Computed values

According to PBEsol, xenotime yttrium phosphate has an a-axis lattice constant of 6.883 angstrom, a cell length c of 6.006 angstrom, a ρ of 4.292 g/cm^3, a ⟨d_NN⟩ of 1.673 angstrom and an avg. distance from P to its 4 NNs of 1.549 angstrom. Experimentally, it has a = 6.885, c = 5.982 Å and a density of 4.307 g/cm³ (xenotime, 298 K). At the r2SCAN+rVV10 level, Cs4Cu2Cd5Se8 in P-42m shows a ρ of 5.61 g/cm^3 and a cohesive energy E_c of 2.99 eV atom⁻¹. At the r2SCAN+rVV10 level, BaBi3Po6 in R-3m shows a solar absorptivity of a planar surface of 42 %, a −ε′/ε″ (532 nm) of 0.09, a reflectance at 532 nm of 65 %, a luminous transmittance in daylight (10 nm film) of 10 % and a reflectance contrast between polarisations at 532 nm of 2 points. At the r2SCAN+U level, Bi2CoMnO6 in P21/c shows a formation energy of -1.50 eV atom⁻¹. According to WC, a neutral F interstitial in LaAlO3 in I4/mcm (40-atom cell) has a total magnetic moment per cell of 1 μB and a largest on-site spin moment of 0.443 μB. According to PET-OMAD-S (machine-learned potential), Hf2TiN3 in P-3m1 has a single-crystal elastic constant C44 of 195.3 GPa, an isotropic Poisson ratio (VRH) of 0.248, a longitudinal acoustic velocity (polycrystalline average) of 6.214 km s⁻¹, a S-wave velocity of the polycrystalline material of 3.596 km s⁻¹ and a Θ_D (elastic) of 539.1 K. At the Stillinger-Weber (force field) level, zinc-blende CdTe in F-43m (+2% biaxial strain in the (001) plane, other dimensions held) shows a softest optical mode frequency at q = 0 (negative if unstable) of 163.8 cm-1. According to PBEsol, ordered Mg0.5Zn0.5O in R-3m has a softest optical mode frequency at q = 0 (negative if unstable) of 163.3 cm-1, an average lattice thermal conductivity at 300 K of 10.43 W m⁻¹ K⁻¹, a κ_L perpendicular to c at 300 K of 11.12 W m⁻¹ K⁻¹, a c-axis lattice thermal conductivity at 300 K of 9.037 W m⁻¹ K⁻¹ and a κ_l,avg (300 K, no isotope scattering) of 10.69 W m⁻¹ K⁻¹. According to r2SCAN+rVV10, NaNbS3 in Pna2_1 has an electron density-of-states effective mass of 1.09 m₀, a lightest principal electron mass of 0.45 m₀, a largest principal value of the conduction-band effective mass tensor of 1.61 m₀, an energy separation to the next conduction band at the CBM of 0.19 eV, a m*_DOS,h of 1.49 m₀ and a lowest hole effective mass in any crystal direction of 0.71 m₀. At the PBEsol level, ZnTe (zinc telluride) (at 1.5 GPa) shows a single-crystal elastic constant C44 of 33.38 GPa, an isotropic Poisson ratio (VRH) of 0.313, a longitudinal acoustic velocity (polycrystalline average) of 3.919 km s⁻¹, a S-wave velocity of the polycrystalline material of 2.044 km s⁻¹ and a Θ_D (elastic) of 226.4 K. Measurements on ZnTe (F-43m) at ambient pressure find a Poisson's ratio of 0.3, a longitudinal speed of sound of 3.8 km/s (298 K) and a Debye temperature of 222 K. Measurements on ZnTe (cubic, F-43m) at ambient pressure find a C44 of 31.2 GPa. At the r²SCAN level, Pr4O5Se in Cm shows an ε(0) of 28.1. According to HSE06, K2Sr2ThO5 in C2/m has a calculated smallest direct gap of 5.17 eV. At the a hybrid's calculation of manganese's light (HSE06 ΔSCF on r2SCAN+U's structure, scaled to measurement) level, Cd(H2PO2)2 in C2/c shows a Mn²⁺ emission energy of 2.11 eV. According to PBEsol, Ag2H in P-3m1 has a cell volume per atom of 12.1 Å³ per atom. According to r²SCAN, Lu2Co3Ir in P6_3/mmc (no spin) has a ρ of 13.50 g/cm^3, a cohesive energy E_c of 5.32 eV atom⁻¹ and a total density of states (TDOS) at E_F of 0.488 per eV per atom. At the HSE06 level, RbCuZrS3 in Cmcm shows a calculated smallest direct gap of 1.48 eV. In experiments on RbCuZrS3 (Cmcm), the band gap is 1.44 eV (diffuse reflectance). At the HSE06 level, Mg2AlSbN4 in Pc shows a calculated band gap of 3.41 eV. At the r2SCAN+U level, RbVCl3 in P6_3/mmc shows a calculated smallest direct gap of 3.37 eV. At the PET-OMat-S (machine-learned potential) level, VGeSi in P4/nmm shows a bulk modulus of 144 GPa. At the PBEsol level, Ba4PdO6 in R-3c shows a calculated band gap of 1.21 eV. According to HSE06, rock-salt calcium sulfide in Fm-3m has a calculated band gap of 3.36 eV. As measured, CaS (Fm-3m) has a band gap of 4.4 eV. At the r²SCAN level, NaGdNiH6 in F-43m shows a magnetic moment of 0.00 Bohr magnetons per atom. According to r2SCAN+U, CsCr2F5 in P-62m has a maximum on-site magnetic moment of 3.08 μB, a saturation magnetic polarisation J_s of 0.00 T and an energy by which FM order is favored over the best competing order of -47 meV per magnetic atom. According to r²SCAN, Hf6OsSb2 in P-62m has a ρ of 13.15 g/cm^3, a cohesive energy E_c of 6.25 eV atom⁻¹ and a total density of states (TDOS) at E_F of 0.61 per eV per atom. According to TASK, YPtP in F-43m has a calculated band gap of 0.18 eV. At the r²SCAN level, ReCoB in Pnma shows a calculated band gap of 0.00 eV. According to HSE06, CuZnGaTe3 in C222_1 has a calculated smallest direct gap of 1.48 eV, a ρ of 5.73 g/cm^3 and an energy relative to competing phases of 4 meV/atom. According to r2SCAN+rVV10, TcCl4 (technetium tetrachloride) in P2/c has a ρ of 3.27 g/cm^3, an energy relative to competing phases of -167 meV/atom and a cohesive energy E_c of 3.42 eV atom⁻¹. In the lab, TcCl4 (Pbca) shows a density of 3.3 g/cm³. At the r2SCAN+rVV10 level, ordered Cs0.5Rb0.5H in P4/mmm shows a ρ of 3.15 g/cm^3, an energy relative to competing phases of 17 meV/atom and a cohesive energy E_c of 1.84 eV atom⁻¹. At the PBE level, GaBAs2 in P-4m2 (+1% biaxial strain in the (001) plane) shows a strain energy per atom of 1.875 meV/atom and an average of the two in-plane principal stresses (tension taken as positive) of 1.632 GPa. According to PBE+D3(BJ), the (010) facet of CdHgZnS3 in Imm2 (7.9 Å film) has a surface ionisation energy of 5.71 eV. At the r²SCAN level, NaLi2Sb in Fm-3m shows a cell volume per atom of 19.9 Å³ per atom.